SnPd3Te in Pmc2_1, orthorhombic; r2SCAN; mean atomic volume 20 A^3/atom
CaH2P2O7 in C2/c, interstitial Ca; r2SCAN with HSE06 band edges (remark: further charges may be stable); transition level (2+/0) above E_v 4.85 eV; transition level (2+/0) below E_c 2.85 eV
InBiSbO6 in P4_2nm, tetragonal; r2SCAN; ħω_p 2.09 eV; root-mean-square Fermi velocity 3.03 ×10⁵ m/s; product of electrical resistivity ρ and carrier mean free path λ 36.3 ×10⁻¹⁶ Ω m²; lowest Drude plasma frequency 1.09 eV; maximum plasma frequency 2.44 eV; resistivity × MFP along the best axis 26.5 ×10⁻¹⁶ Ω m²
largely disordered Ba3Pt/a-ZrO2, interfacial oxygen 2 nm⁻²; r2SCAN with HSE06 band edges (remark: a learned potential made the glass; doubtful); p-type Schottky barrier 4.408 eV
V2O3F3 in Cm, monoclinic; r2SCAN+U+rVV10; elastic modulus c11 241 GPa; elastic modulus c12 10.3 GPa; elastic modulus c13 100 GPa; elastic modulus c22 43.2 GPa; elastic modulus c23 11.4 GPa; elastic modulus c33 224 GPa
pyrite CoS2, V_S⁰, 24-atom cell; r2SCAN; average outward relaxation of the first-neighbor shell around the defect 0.019 Å; displacement d_max of the most displaced host atom 0.140 Å
PtPd4Ba2Sb3 in P-4m2, tetragonal; r2SCAN; resistivity × MFP, worst axis 37.9 ×10⁻¹⁶ Ω m²
Ca3NTe in R-3m, rhombohedral, Br_Te, 1 in 7; rMS-RPBEl; DOS near E_F (about ±0.4 eV) 0.370 states/eV per atom
C4H6ClLiN2 in Pca2_1, orthorhombic, conduction-band electrons; r2SCAN+SOC (remark: The electrons are so heavy that they may hop rather than move in bands, which the calculation assumes); S (300 K, doping 1e+18 cm⁻³) -639 μV K⁻¹; S (300 K, doping 1e+19 cm⁻³) -441 μV K⁻¹; S (300 K, doping 1e+20 cm⁻³) -248 μV K⁻¹; S (300 K, doping 1e+21 cm⁻³) -93 μV K⁻¹
Ba3HfSn2O9 in P-3m1; r2SCAN; formation energy per atom -2.9 eV per atom
GaInAg in Ima2, orthorhombic; PET-OMAD-S (machine-learned potential); lowest zone-center optical phonon frequency (negative if imaginary) 34.63 cm⁻¹
NaTlBeCl4 in P21/m; r2SCAN+rVV10; Be-site V_zz -0.031 ×10²¹ V/m²; EFG asymmetry (Be) 0.29; Be NQCC (absolute value) 0.039 MHz; Be NQR frequency ν_NQR (highest line) 0.020 MHz
TaTiC2 in P4/mmm, tetragonal; r2SCAN (remark: without LO-TO splitting); highest optical phonon frequency at Γ 632 cm⁻¹
LaBa2SbO6 in R-3, rhombohedral, V_Sb, in the growth that favours it most; r2SCAN with HSE06 band edges (remark: further charges may be stable); defect formation energy at the valence band maximum (q = -3) 13.30 eV; defect formation energy at the valence band maximum (q = -5) 18.53 eV
Ba2ULi2S5 in C2/m; PET-OMat-S+D3(BJ) (machine-learned potential); Voigt–Reuss–Hill shear modulus 26.17 GPa; E_Hill 65.69 GPa; Hill-averaged Poisson ratio 0.255; longitudinal wave speed c_L in a polycrystal 4.051 km s⁻¹; transverse elastic wave velocity in the polycrystal 2.323 km s⁻¹; elastic-constant Debye temperature T_D 268.2 K
BeLa3SbS7 in P6_3, hexagonal; r2SCAN; La c-axis RMS displacement at 298 K 0.114 Å; u_rms of La perpendicular to c at 298 K 0.099 Å; Be c-axis RMS displacement at 298 K 0.106 Å; u_rms of Be perpendicular to c at 298 K 0.110 Å; Sb c-axis RMS displacement at 298 K 0.103 Å; u_rms of Sb perpendicular to c at 298 K 0.101 Å
SrLiAs(11-20) surface in P6_3/mmc, hexagonal; r2SCAN+rVV10; surface ionization energy 3.2 eV
Ba4RbSb3O(101) surface in I4/mcm, tetragonal, outermost layer a half-occupied layer of RbBa2, subsurface Sb; r2SCAN+rVV10; mean in-plane tensile surface stress 0.4 N/m
SnSi5 in P2_1/m, monoclinic; r2SCAN; net magnetization 0.0 μB per atom
amorphous La0.4O0.6, C_i, mean over sites; HSE06 (remark: this method missed its lab check; a learned potential made the glass; often inside a band); ε_vert(+2→+3) − E_VBM -0.07 eV; E_c − E_vert(+2→+3) 4.86 eV
PuAgNa2Br6 in P2_1/c, monoclinic; r2SCAN+U; size of the spin moment per plutonium atom with spin-orbit interaction included 4.63 μB; total spin moment (SOC included) 4.85 μB per formula unit
AlBe4Ni in F-43m, cubic; isotropic Eliashberg theory in r2SCAN; T_c (isotropic Migdal–Eliashberg) 0.0 K
ordered Sn0.25Ge0.75Se2 in P-4, tetragonal; PET-MAD-S 1.6 (machine-learned potential); lowest zone-center optical phonon frequency (negative if imaginary) 41.84 cm⁻¹; directionally averaged lattice thermal conductivity κ_L at room temperature 2.406 W/(m K); 300 K lattice thermal conductivity (LTC) transverse to the c axis 2.191 W/(m K); κ_ph ∥ c at room temperature 2.835 W/(m K); mean κ_lat of the monoisotopic crystal at room temperature 2.456 W/(m K)
In4Se3 in Pnnm, orthorhombic; r2SCAN; κ_L along a at room temperature (BTE, r2SCAN) 0.61 W/(m K); lattice thermal conductivity along the b axis at room temperature (BTE, r2SCAN) 0.42 W/(m K); κ_L,c(300 K) from DFT (r2SCAN) + phonon BTE 1.09 W/(m K); Λ_50 at room temperature (phonon BTE, r2SCAN) 23.8 nm; average lattice thermal conductivity κ_L at room temperature without isotope scattering (Boltzmann transport equation, r2SCAN) 0.71 W/(m K); four-phonon (4ph) share of scattering among the phonons responsible for heat transport at room temperature from the Peierls–Boltzmann equation in r2SCAN 18.0 % [lab value: thermal conductivity = 0.84 W/(m K) (polycrystal, 323 K, less the electrons' part, laser flash), thermal conductivity = 1 W/(m K) (polycrystal, 298 K, spark plasma sintered, micron-sized grains)]
MoPt2-type Pt2W, V_W⁰, W-rich; r2SCAN; ΔE_f without atomic relaxation 2.23 eV; change in total magnetization 0.0 μB
KPuO2 in R-3m; r2SCAN; magnetization 0.84 T
ordered Zr0.5Ti0.5S2 in C2/m, monoclinic, V_S, site 4i at 0.12 0 0.77; HSE06 (remark: further charges may be stable); double donor level (2+/+) above E_v 0.80 eV; double donor level (2+/+) below E_c 0.32 eV
Zn3Pt2La in P6/mmm, hexagonal; r2SCAN; Zn NQCC (absolute value) 24.1 MHz; Zn NQR frequency ν_NQR (highest line) 6.81 MHz
Pt5Ga in Cmmm; r2SCAN+rVV10 (remark: doubtful: it includes the strain energy of another functional's geometry); formation energy per atom -0.3 eV per atom
Ag2PtBa8 in C2/m, monoclinic; r2SCAN; Ag-site V_zz -3.53 ×10²¹ V/m²; EFG asymmetry (Ag) 0.11
NiTi2Si2 in C2/m, monoclinic; r2SCAN; resistivity × MFP, worst axis 24.3 ×10⁻¹⁶ Ω m²
C36H24N6O8S4Zn2 in P-1; r2SCAN+rVV10; m*_e (∥ layers) 18 m_0; conduction-band density-of-states effective mass 5.8 m_0; effective density of states at the conduction band edge at room temperature 3.5e+20 cm⁻³; energy distance from the lowest conduction band to the next 0.11 eV; hole effective mass m_h* 11 m_0; in-plane hole mass 7.9 m_0